Formula & Symmetry & System & experiment & Theory & Remark & Result \\
\hline
PtZnBa$_{3}$O$_{6}$ & R$\bar{3}$c, rhombohedral & K$_\text{Ba}$ center & - & r2SCAN with HSE06 band edges & further charges may be stable & emission width at 300 K (electron capture at charge 0) 0.50 eV \\
InK$_{2}$RbCl$_{6}$ & R3, rhombohedral & - & - & r2SCAN+rVV10 shifted to the HSE06 gap & - & refractive index at long wavelengths 1.61; electronic permittivity 2.58; refractive index at 589 nm 1.63; birefringence at long wavelengths 0.006; birefringence at 589 nm 0.006; Abbe number 42 \\
Cd$_{0.5}$Zn$_{0.5}$Se & P6$_{3}$mc, hexagonal & configurationally random alloy & undoped Cd0.5Zn0.5Se (alloy, F-43m): band gap 2.1 eV (experimental value quoted from Adachi's 2009 compilation) & HSE06 hybrid DFT & - & calculated band gap with spin-orbit coupling 1.83 eV; calculated gap bowing 0.43 eV \\
ZrIr2 & Fd-3m & - & volume 16.61 Å³/atom (diffraction) & r2SCAN meta-GGA & - & volume 16.8 Å³ per atom \\
Nb$_{2}$Ba$_{2}$O$_{7}$ & C2/m, monoclinic & - & - & GW (G0W0 from r2SCAN) & - & calculated least direct gap 6.40 eV; quasiparticle weight at valence top 0.76; quasiparticle weight at conduction bottom 0.86; calculated band gap with spin-orbit coupling 6.40 eV; calculated least direct gap with spin-orbit coupling 6.40 eV \\
K2Pb3(CO3)3F2 & P63/mmc & - & - & r2SCAN+rVV10 & - & shear modulus 22.1 GPa; Young's modulus 58.6 GPa; Poisson ratio 0.32; density 5.51 g/cm³; hydrostatic bulk modulus 53.7 GPa; universal anisotropy index 0.71 \\
zinc-blende BeTe & - & - & - & r2SCAN+rVV10 & - & mean surface energy of the equilibrium shape 0.59 J/m²; flatness of the equilibrium shape 1; elongation of the equilibrium shape 1; sphericity of the equilibrium shape 0.90; formation energy of a 5 nm particle -0.352 eV per atom \\
WSi$_{2}$(110)/1L-GaTe & - & - & - & r2SCAN+rVV10 with HSE06 band edges & this method failed a lab check: a barrier's change between two contacts, against spectra & electron barrier 0.459 eV; hole barrier 1.663 eV \\
TiCr2 & Fd-3m & - & - & r2SCAN meta-GGA & - & resistivity rise at 300 K 0.41 % per K; resistivity at 77 K 1.1 μΩ cm; resistivity of 8nm wire along best of three axes at 300 K 31 μΩ cm; current weighted mean free path at 300 K 11 nm; Drude lifetime at 300 K 20 fs; electronic thermal conductivity by Wiedemann Franz at 300 K 52 W/(m K) \\
Hf$_{5}$B$_{6}$ & Cmmm, orthorhombic & - & - & r2SCAN meta-GGA & - & permittivity at 633 nm (ε1) 4.0; permittivity at 633 nm (ε2) 14 \\
orthorhombic FeSe$_{2}$ & - & - & - & r2SCAN shifted to the HSE06 gap & - & calculated onset above band gap 0.61 eV; onset of direct absorption at 10 per μm 2.24 eV; direct absorption at 589 nm 0.00 per μm; efficiency of an ideal solar cell 0.5 μm thick by direct absorption 12.4 % \\
AlTaZrC & P$\bar{6}$m2, hexagonal & - & - & DFT (PBEsol) & without LO-TO splitting & highest zone-center phonon frequency 634 cm⁻¹ \\
AuSbSe3 & C2/m & - & - & r2SCAN+SOC & - & valence spin splitting 0.00 meV; valence spin splitting coefficient α 0.00 eV Å; conduction spin splitting 0.00 meV; conduction spin splitting coefficient α 0.00 eV Å \\
film of Ni(001) on wurtzite-type ZnO(11$\bar{2}$0) & - & - & - & r2SCAN+rVV10 & this method failed a lab check: a work of adhesion's change between two substrates & work of separation 2.05 J/m²; work of adhesion (at most twice the metal's surface energy) 2.05 J/m²; contact angle 107 degrees \\
ruarsite (RuAsS) & P21/c & holes & - & HSE06+SOC & - & highest power factor over relaxation time (300 K) 23 ×10¹⁰ W/(m K² s); highest power factor over relaxation time (600 K) 54 ×10¹⁰ W/(m K² s); highest power factor over relaxation time (900 K) 72 ×10¹⁰ W/(m K² s) \\
CuGeAsS & Pmn21 & - & - & DD-RSH-CAM with spin-orbit coupling & - & calculated band gap 1.00 eV \\
Rh$_{3}$Ti & Pm$\bar{3}$m, cubic & Ag$_\text{Rh}$ center, substitution level 1/24 & - & DFT-LDA & - & density of states within about 0.4 eV of the Fermi level 0.891 states/eV per atom \\
SrMg3TiN4 & I41/a & Li on Sr's site, in the growth that favours it most & - & r2SCAN with HSE06 band edges & further charges may be stable & formation energy with Fermi level at valence band top (charge 0) 2.63 eV; formation energy with Fermi level at valence band top (charge -1) 3.09 eV \\
AlLiCs$_{2}$As$_{2}$ & Ibam, orthorhombic & - & - & r2SCAN+rVV10 shifted to the HSE06 gap & - & refractive index at long wavelengths 2.57; electronic permittivity 6.60; refractive index at 589 nm 2.87; birefringence at long wavelengths 0.120; birefringence at 589 nm 0.208; onset of direct absorption at 1 per μm 2.35 eV \\
HfZr3C3N & R3m & - & - & r2SCAN meta-GGA & - & bulk modulus 241 GPa \\
AlGa$_{2}$P$_{2}$Sb & P3m1, trigonal & at a pressure of 6 GPa & - & DFT (PBEsol) & - & lowest optical phonon at the zone centre (negative if imaginary) 42.03 cm⁻¹; mean lattice thermal conductivity at 300 K 15.29 W/(m K); lattice thermal conductivity across the c axis at 300 K 18.19 W/(m K); lattice thermal conductivity along the c axis at 300 K 9.485 W/(m K); mean lattice thermal conductivity at 300 K with a single isotope of each element 15.49 W/(m K) \\
Mn$_{3}$MoW$_{2}$B$_{4}$ & Amm2, orthorhombic & j: 1.0, double counting: fixed, bands: r2scan, kelvin: 600 & - & r2SCAN+DMFT at 600 K with J = 1 eV and a fixed double counting & - & resistivity's change with a tenth of the assumed scattering rate 3 %; paramagnet's power factor at 600 K by DMFT 0.4 μW/(cm K²); paramagnet's electronic thermal conductivity at 600 K by DMFT 9.9 W/(m K) \\
Sr8Mn3N8 & C2/m & - & - & r2SCAN meta-GGA & - & plasma frequency 0.97 eV; rms Fermi velocity 1.72 ×10⁵ m/s; resistivity times mean free path 95.5 ×10⁻¹⁶ Ω m²; lowest plasma frequency 0.16 eV; highest plasma frequency 1.66 eV; resistivity times mean free path along best axis 33.5 ×10⁻¹⁶ Ω m² \\
Zn$_{2}$CuTlBr$_{6}$ & C2/c, monoclinic & - & - & r2SCAN+rVV10 & - & energy above hull 65 meV/atom; cohesive energy 2.68 eV/atom; density 4.73 g/cm³; formation energy with spin-orbit coupling -0.790 eV/atom \\